Calculated properties

Formula; Space group; Case; Method; Cell volume per atom [Å³ per atom]; observed
Mg2FePd9; P4/mmm; -; r2SCAN; 14.9; -
SrRhGa4; Cmcm; -; r2SCAN; 19.3; -
NpSi2; C2/c; -; LDA; 17.2; -
CrMn2Pt; P4/mmm; -; PET-OMat-S (machine-learned potential); 13.6; -
MgZn2Cl6; C2/m; biaxial ε_∥ = -0.75%, (001) plane; r2SCAN+rVV10; 21.2; -
SrNiAl2; Cmcm; -; r2SCAN; 20.8; -
Ti3IrN; Pm-3m; -; PBEsol; 13.2; -
TiV2W; P4/mmm; -; r2SCAN; 14.9; -
Mg6PdIn; P4/mmm; -; r2SCAN; 20.1; -
SrTi2Nb2O6; P4/mmm; -; r2SCANh; 12.1; -
Cs2Am(AsO4)2; I41/amd; -; r2SCAN; 18.4; -
Mg2Si; P4/nmm; -; r2SCAN; 19.9; Mg2Si (Fm-3m): volume 21.22 Å³/atom (diffraction)
Ta3Ga; Cmcm; -; r2SCAN; 17.1; -
IrPd2AgO6; R3; -; r2SCAN+rVV10; 11.6; -
AuAsSe; P21/m; at a pressure of 3 GPa; LDA; 19.3; -
K2LiV5O14·5H2O; P-1; -; r2SCAN; 10.6; -